Simulation summary

## SrHgSbH in P4/nmm
r²SCAN results
volume: 23.2 Å³ per atom

## TaW<sub>2</sub>CN<sub>2</sub> in P-6m2
PBEsol results
volume: 10.3 Å³ per atom

## Ge2C in Imma
PBE results
volume: 16.2 Å³ per atom

## MgGeN<sub>2</sub> (magnesium germanium nitride) in I-42d
PET-OMAD-S (machine-learned potential) results
volume: 11.8 Å³ per atom

## pirquitasite (AZTS) in I-4
r²SCAN results
volume: 23.0 Å³ per atom

## La<sub>3</sub>NiAs<sub>5</sub> in P6<sub>3</sub>/mcm
r²SCAN results
volume: 22.9 Å³ per atom

## Ca<sub>3</sub>PbSn<sub>2</sub> in Cmcm
r²SCAN results
volume: 30.8 Å³ per atom

## CsOsWO6 in Imma
r2SCAN+U results
volume: 15.0 Å³ per atom

## KNaTe in P6<sub>3</sub>/mmc
r2SCAN+rVV10 results
volume: 32.4 Å³ per atom
experimental value: KNaTe (Pnma): volume 33.78 Å³/atom (diffraction)

## dolomite CaMgC<sub>2</sub>O<sub>6</sub> in R-3
PBE results
volume: 11.0 Å³ per atom
experimental value: volume 10.71 Å³/atom (diffraction)

## Li<sub>3</sub>MgPd<sub>2</sub>Si<sub>2</sub> in P-4m2
r²SCAN results
volume: 13.6 Å³ per atom

## Hf<sub>5</sub>SbTe<sub>4</sub> in Amm2
LDA results
volume: 22.3 Å³ per atom